Calculated properties

We ran hybrid DFT (HSE06) on InGa₃As₄ (space group Pmm2, no. 25) (-0.5% biaxial strain in the (010) plane) and found that its theoretical smallest direct gap is 0.917 eV, its strain energy Es is 0.552 meV per atom and its average in-plane stress (tensile positive) is -0.736 GPa. As measured, In0.25Ga0.75As (alloy, F-43m) has a band gap of 1.18 eV (film, strained on GaAs, optical measurement). We ran HISS on Pb₄SSe₂Te (space group Cmmm, no. 65) and found that its theoretical smallest direct gap is 0.808 eV. We ran rVV10 on delta-GaSe (-1% uniaxial strain along [1-100]) and found that its theoretical smallest direct gap is 0.414 eV. Experiment gives GaSe (P63mc) a band gap of 2.3 eV (film, 3 layers, 77 K, scanning tunnelling spectroscopy). When Sn₅CdSe₆ (space group C2/m, no. 12) is calculated with vdW-DF-cx, the theoretical smallest direct gap is 0.246 eV. When Zr₂PtS₆ (space group P3̄m1, no. 164) (+1% uniaxial strain along [1-100]) is calculated with LAK, the theoretical smallest direct gap is 1.639 eV. We ran hybrid DFT (HSE06) on RbTlCu4Cl4I2 (space group Pm) and found that its theoretical smallest direct gap is 3.679 eV. When C₄F₆ (space group R3̄m, no. 166) (at 3 GPa) is calculated with r2SCANh, the theoretical smallest direct gap is 7.274 eV. We ran r2SCAN+D3(BJ) on CH₄N₂O (space group Pnma, no. 62) (at 2 GPa) (remark: doubtful: two programs disagree under rVV10) and found that its theoretical smallest direct gap is 5.741 eV.